Calculated properties

| compound | symmetry | system | experiment | theory | volume [Å³ per atom] |
|---|---|---|---|---|---|
| WAl3 | Pm-3m | - | - | vdW-DF3-opt2 | 15.3 |
| ordered Ca0.25Sr0.75S | P4/mmm | - | - | GGA-PBEsol | 25.7 |
| Sc5ZrIn4 | P4/mmm | - | - | r2SCAN meta-GGA | 22.6 |
| SnPtS4 | P-3m1 | 2 GPa | - | SevenNet-0+D3(BJ) (machine-learned potential) | 19.0 |
| FeAl4O7 | Cmcm | - | - | r²SCAN+U | 11.4 |
| Hf2SnSSe5 | P3m1 | (0001)-plane biaxial strain: +2% | - | rev-vdW-DF2 | 25.7 |
| TiIr2In | P4/mmm | - | - | vdW-DF2 | 17.4 |
| NaLiMnSe2 | P3m1 | - | - | r2SCAN meta-GGA | 21.7 |
| K4BiPu3Se8 | R-3m | - | - | r²SCAN+rVV10 | 30.0 |
| CaIn2O4 | Cmcm | spin-unpolarized | - | r2SCAN meta-GGA | 12.6 |
| Zr2NbIr | P4/mmm | - | - | r2SCAN meta-GGA | 18.6 |
| EuHf(PO4)2 | C2/m | - | - | r2SCAN meta-GGA | 13.8 |
| SnGe5 | Imm2 | - | - | DFT-LDA | 23.6 |
| Rb2AcBiS4 | P2/m | 2 GPa | - | GGA-PBEsol | 28.6 |
| NaCl-type YP | - | - | volume = 22.69 Å³/atom (diffraction) | r2SCAN meta-GGA | 22.9 |
| Rh2Ta9S6 | P-62m | - | - | r2SCAN meta-GGA | 18.6 |
| Tl2CaO2 | R-3m | - | - | r²SCAN+rVV10 | 18.9 |
| Y2Ni2Zn | C2/c | - | - | r2SCAN meta-GGA | 18.4 |
| FeRhTeO6 | P4_2nm | - | - | r²SCAN+U | 10.9 |
| Ti2Co3CuGa2 | P42/mcm | - | - | GGA-PBEsol | 12.2 |
| ZrTiCoIn | P4mm | - | - | DFT-LDA | 16.5 |
| ordered Hg0.75Zn0.25S0.5Te0.5 | P3m1 | (0001)-plane biaxial strain: -1.2% | - | SevenNet-l3i5+D3(BJ) (machine-learned potential) | 28.2 |
| Mg2SnO4 | Pbam | - | - | r2SCAN meta-GGA | 11.1 |
| Sr2PdCu | R3m | - | - | r²SCAN+rVV10 | 31.6 |
| CoAuCuBi3 | P-3m1 | - | - | GGA-PBEsol | 21.3 |
| ordered Cd0.5Zn0.5Te | P-4m2 | - | - | r2SCAN meta-GGA | 31.8 |
| YGa | Cmcm | - | volume = 23.79 Å³/atom (diffraction) | r2SCAN meta-GGA | 23.9 |
| CsB2NbO6 | R-3m | - | CsB2NbO6 (Pmn21): volume = 14.58 Å³/atom (diffraction) | GGA-PBEsol | 14.1 |
| Ti5AuIn2 | I4/mmm | - | - | r2SCAN meta-GGA | 18.1 |
| Zn2AgGa | P4/mmm | - | - | PET-OMat-S (machine-learned potential) | 16.5 |
| Rb3La2AcTe6 | C2/m | - | - | r²SCAN+rVV10 | 41.3 |
| Mo2Rh4Pt3 | C2/m | - | - | r2SCAN meta-GGA | 14.6 |